Laboratory data

[lab-measured] LiH3Se2O6 (Pc, 24 atoms per cell, diffraction): unit cell volume = 259.8 Å³, or 10.82 Å³ per atom
[lab-measured] HI3O8 (P21/c, 48 atoms per cell, 299 K, diffraction): unit cell volume = 661.4 Å³, or 13.78 Å³ per atom
[lab-measured] BaCrO3 (6H, P63/mmc, Z = 6): unit cell volume = 375.9 Å³, or 12.53 Å³ per atom
[lab-measured] C5H2NCl3 (P21/c, Z = 4, 298 K, diffraction): unit cell volume = 681.5 Å³, or 15.49 Å³ per atom
[lab-measured] CeOs4As12 (Im-3, Z = 2, X-ray diffraction): unit cell volume = 619.5 Å³, or 18.22 Å³ per atom
[lab-measured] As4Pb9S15 (R3m, hexagonal axes, 84 atoms per cell, diffraction): unit cell volume = 2132 Å³, or 25.38 Å³ per atom
[lab-measured] Ba4YCu3O9 (Pm-3n, Z = 2, diffraction): unit cell volume = 525 Å³, or 15.44 Å³ per atom
[lab-measured] ThSi2 (P6/mmm, 3 atoms per cell, X-ray diffraction): unit cell volume = 61.13 Å³, or 20.38 Å³ per atom
[lab-measured] HfP2O7 (K6_1, Pa-3, 40 atoms per cell): unit cell volume = 547.3 Å³, or 13.68 Å³ per atom
[lab-measured] RbPH2O4 (Fdd2, 64 atoms per cell, diffraction): unit cell volume = 834.7 Å³, or 13.04 Å³ per atom
[lab-measured] HoAsO4 (I41/amd, 24 atoms per cell, diffraction): unit cell volume = 312.6 Å³, or 13.03 Å³ per atom
[lab-measured] YNi2B2C (I4/mmm, 12 atoms per cell, polycrystal, X-ray diffraction): unit cell volume = 131.3 Å³, or 10.94 Å³ per atom
[lab-measured] Mn3GaC (cubic antiperovskite, Pm-3m, 5 atoms per cell, powder, 291 K, crystallographic study): unit cell volume = 59.14 Å³, or 11.83 Å³ per atom
[lab-measured] RbEuS2 (R-3m, hexagonal axes, Z = 3, 293 K, diffraction): unit cell volume = 337.5 Å³, or 28.12 Å³ per atom
[lab-measured] NaTl (NaTl type (B32), Fd-3m, 16 atoms per cell): unit cell volume = 419.9 Å³, or 26.24 Å³ per atom
[lab-measured] VAl3 (TiAl3 type (D0_22), I4/mmm, 16 atoms per cell, face-centred F4/mmm cell): unit cell volume = 235.8 Å³, or 14.74 Å³ per atom
[lab-measured] Pd2MnSn (L21, Fm-3m, 16 atoms per cell, 298 K): unit cell volume = 259.7 Å³, or 16.23 Å³ per atom
[lab-measured] CdPd (P4/mmm, Z = 1, diffraction): unit cell volume = 33.28 Å³, or 16.64 Å³ per atom
[lab-measured] GdAgGe (hexagonal ZrNiAl-type, P-62m, 9 atoms per cell, single crystal, 300 K, powder XRD): unit cell volume = 188.8 Å³, or 20.98 Å³ per atom
[lab-measured] Ni2InSbO6 (trigonal corundum-related Ni3TeO6 type, R3, hexagonal axes, Z = 3, 295 K, hexagonal setting, X-ray powder diffraction): unit cell volume = 330.4 Å³, or 11.01 Å³ per atom
[lab-measured] AgZnF3 (cubic perovskite, Pm-3m, Z = 1): unit cell volume = 62.67 Å³, or 12.53 Å³ per atom
[lab-measured] V3Si (Cr3Si type, Pm-3n, 8 atoms per cell): unit cell volume = 105.5 Å³, or 13.19 Å³ per atom
[lab-measured] NiSi3P4 (tetragonal famatinite type, I-42m, 16 atoms per cell, 300 K, powder XRD): unit cell volume = 274.9 Å³, or 17.18 Å³ per atom
[lab-measured] Pb3O4 (Pbam, 28 atoms per cell, 180 K, diffraction): unit cell volume = 509.3 Å³, or 18.19 Å³ per atom